First-principles data

Crystal & Space group & Theory & Lattice vibrational entropy at 298 K from HSE06 harmonic phonons [J/(mol K)] & Heat capacity at 298 K in the harmonic approximation (HSE06) [J/(mol K)] & Upper edge divided by lower edge of the lowest-frequency gap in the HSE06 phonon spectrum (set to 1 without a gap) & Highest Γ-point phonon frequency without LO-TO splitting (HSE06) [cm-1] & HSE06 most negative phonon frequency (0 if no imaginary modes) [cm-1] & Minimum Γ-point optical mode frequency with the HSE06 hybrid functional (imaginary modes negative) [cm-1] & lab value \\
\hline
Ruddlesden–Popper Ba3Zr2O7 & - & harmonic phonons in HSE06 (as a correction to r2SCAN's) & 324 & 253 & 1.09 & 667 & 0 & 66 & - \\
La2W3O12 & #15 & harmonic phonons in HSE06 (as a correction to r2SCAN's) & 382 & 316 & 1.03 & 987 & 0 & 41 & standard entropy = 343 J/(mol K), highest zone-centre phonon = 950 cm⁻¹ (alpha, modulated scheelite-type, powder, 300 K, Raman scattering) \\